First-principles data

Formula  Symmetry  System  Functional  Remark  Result  experiment
ordered Mg2In0.5Ga0.5PN4  Pm, No. 6  -  DFT-PBEsol  -  formation energy -0.8 eV/atom  -
Mn2Ga2Ge  P-3m1, No. 164  neutral antisite Ge on the Mn sublattice, 30-atom host supercell  DFT-PBEsol  -  density of states within about 0.4 eV of the Fermi level 0.562 states/eV per atom; spin polarisation near the Fermi level -5.84 %; net spin moment of the cell 19.76 μB; largest spin moment on one atom 2.017 μB  -
Cs2RbMgBr5  Immm, No. 71  -  r2SCAN+rVV10  -  formation energy -1.9 eV/atom  -
Na2AgAuSe2  P-6m2  -  DFT-HSE06  -  lowest optical phonon at the zone centre (negative if imaginary) 32.07 cm⁻¹  -
TaTiGe2  P2/m, No. 10  -  DFT-PBEsol  -  lowest optical phonon at the zone centre (negative if imaginary) 25.09 cm⁻¹  -
AlTiNbO6  P4_2nm, No. 102  -  DFT-r2SCAN  -  density 4.72 g/cm³  -
CaTi2O4  Cmcm, No. 63  Ca-site Pt, sublattice concentration 1/6  DFT-PBEsol  -  substitution energy 5.5 eV  -
cubic perovskite caesium cadmium chloride  -  -  r2SCAN+rVV10  -  formation energy -1.9 eV/atom  CsCdCl3 (6-layer polytype, P63/mmc): formation enthalpy = -1.81 eV/atom (powder, 298.1 K, solution calorimetry)
RbGdS2  R-3m, No. 166  -  r2SCAN+rVV10  -  mean spins with what they induce (Gd) 7 μB  -
Y3AsTe2  P-3m1  -  r2SCAN+rVV10  -  resistivity times mean free path along worst axis 18.8 ×10⁻¹⁶ Ω m²  -
Lu6IrO12  R-3  -  r2SCAN and HSE06  -  highest polar longitudinal frequency 695 cm-1  -
MoAl2  Cmcm, No. 63  -  DFT-PBEsol  doubtful  resistivity at 300 K 44 μΩ cm  MoAl2 (phase not stated): resistivity = 241 μΩ cm (293 K)
BiTiRuO6  P312, No. 149  T/K = 300  DFT-r2SCAN  -  lattice thermal conductivity 2.7 W/(m K); isotopically pure lattice thermal conductivity 2.7 W/(m K); lattice thermal conductivity in 100 nm grains 2.2 W/(m K); lattice thermal diffusivity 1.0 mm²/s; isochoric heat capacity 2.55 MJ/(m³ K); heat capacity weighted anharmonic linewidth percent of frequency 3.5  -
SrOs2P2  I4/mmm, No. 139  -  DFT-r2SCAN  -  states at the Fermi level per eV per atom of its element (Sr 4d) 0.15; states at the Fermi level per eV per atom of its element (Os 5d) 0.48; states at the Fermi level per eV per atom of its element (P 3p) 0.19  -
RuAl4  Cm  -  DFT-r2SCAN  -  elastic constant (C11) 259 GPa; elastic constant (C12) 99.5 GPa; elastic constant (C13) 69.7 GPa; elastic constant (C22) 201 GPa; elastic constant (C23) 84.7 GPa; elastic constant (C33) 255 GPa  -
α-calcium fluoride  -  +1% strain applied along the [110] axis  r2SCAN+D4  -  lowest optical phonon at the zone centre (negative if imaginary) 255.8 cm⁻¹; mean electronic relative permittivity 2.193; long-wavelength refractive index (mean over directions) 1.481  unstrained CaF2 (Fm-3m): refractive index = 1.4338 (polycrystal, at 589 nm, 297 K, hot-pressed, 99.998% dense, spectrometer); unstrained CaF2 (fluorite, Fm-3m): electronic permittivity = 2.045
Hg(BF4)Cl  C2/m, No. 12  -  r2SCAN+rVV10  -  electron effective mass 0.81 m_e  -
ordered SrPt2Sn0.5Ge1.5  P-4m2, No. 115  -  DFT-r2SCAN  -  states at Fermi level with spin-orbit coupling 0.41 per eV per atom  -
Zr2RhIn  P4/mmm, No. 123  -  DFT-r2SCAN  -  mean interband ε2 from 800 to 2500 nm 37  -
BiCuSF2  Cmcm, No. 63  (1 3 0) face, top layer S, then Bi  DFT-r2SCAN  -  surface energy 0.4 J/m2  -
BaPbLa2Ga2O8  P2_1, No. 4  temperature: 300  Boltzmann equation in PET-MAD, on a structure that the potential relaxed and DFT didn't  -  share of the lattice thermal conductivity that is tunnelling between modes at 300 K by the Boltzmann equation in a learned potential 32.82 %; share of the heat-carrying phonons' scattering that is by four-phonon collisions at 300 K by the Boltzmann equation in a learned potential 8.2 %; free path beyond which half of the heat is carried at 300 K by the Boltzmann equation in a learned potential 15.2 nm; lattice thermal conductivity along a at 300 K by the Boltzmann equation in a learned potential 1.32 W/(m K); lattice thermal conductivity along b at 300 K by the Boltzmann equation in a learned potential 1.21 W/(m K); lattice thermal conductivity along c at 300 K by the Boltzmann equation in a learned potential 1.52 W/(m K)  -
Fe4CuAl5  P4/m, No. 83  -  DFT-r2SCAN  -  density 5.57 g/cm³; energy above competing phases 25 meV/atom; cohesive energy 4.27 eV/atom; states at Fermi level 0.34 per eV per atom  -
Pb2P3O10  Cm  -  DFT-r2SCAN  has imaginary modes; may be too low, without LO-TO splitting  highest phonon frequency 1145 cm-1  -
Pd3CuAl4  R3, No. 146  (01-12) face, top layer Al, then PdAl and Pd  DFT-r2SCAN  -  work function 4.7 eV  -